Calculated properties

Compound; Symmetry; Case; Functional; Remark; V/N [Å3/atom]; measured
triclinic CuFeCr2O7; P1; -; r2SCAN+U; -; 12; -
monoclinic Hf4NiCuP2; Pm; -; r2SCAN; -; 16; -
monoclinic CaSnSiO5; C2/c; -; optB86b-vdW; -; 12; volume 12.13 Å³/atom (300 K, diffraction)
orthorhombic VWNiIr; Pmmm; -; r2SCAN; -; 13; -
monoclinic Ag5Au5Zn2; C2/m; -; r2SCAN; -; 17; -
orthorhombic NiPtSi; Pnma; -; r2SCAN; -; 14; -
ZrTi2Au; P42/mmc; -; r2SCAN; -; 18; -
monoclinic SrSiF6·2H2O; C2/m; -; r2SCAN; -; 10; -
tetragonal TiRu4Zn2Ge; P4/mmm; -; AM05; -; 13; -
CoGa2Se3; Pm; -; r2SCAN+rVV10; -; 22; -
KBiO2; C2/c; -; PBEsol; -; 19; volume 18.92 Å³/atom (diffraction)
rhombohedral Ta2W4Ti; R-3m; -; r2SCAN; -; 16; -
orthorhombic Na2NpCl5; Cmcm; -; r2SCAN+U; -; 32; -
monoclinic Pb5SnS6; P2/m; pressurized to 3 GPa; BEEF-vdW; -; 26; -
ZrPtZn2; Cmcm; -; MACE-MPA-0 (machine-learned potential); doubtful: it relaxed to a cell whose proportions differ from the given one's by over 8%; 17; -
3R-CuInO2; -; -; r2SCAN; -; 14; volume 13.60 Å³/atom (diffraction)
hexagonal Sc2CPo; P63/mmc; -; r2SCAN; -; 19; -
Ti3AlC2; P63/mmc; -; BLYP; -; 13; -
NiAs-type RhBi; P63/mmc; -; WC; -; 21; volume 20.55 Å³/atom (diffraction)
rhombohedral Ni5CoS8; R-3m; -; r2SCAN; -; 15; -
monoclinic CuTaO3; C2/m; -; r2SCAN; -; 14; -
tetragonal Ba4SrMg; P4/mmm; -; r2SCAN; -; 58; -
tetragonal Fr2AsOF5; I4mm; [110] axis strained uniaxially by -2.4%; r2SCAN; -; 22; -
rhombohedral UHfZr2C4; R3m; -; r2SCAN; -; 14; -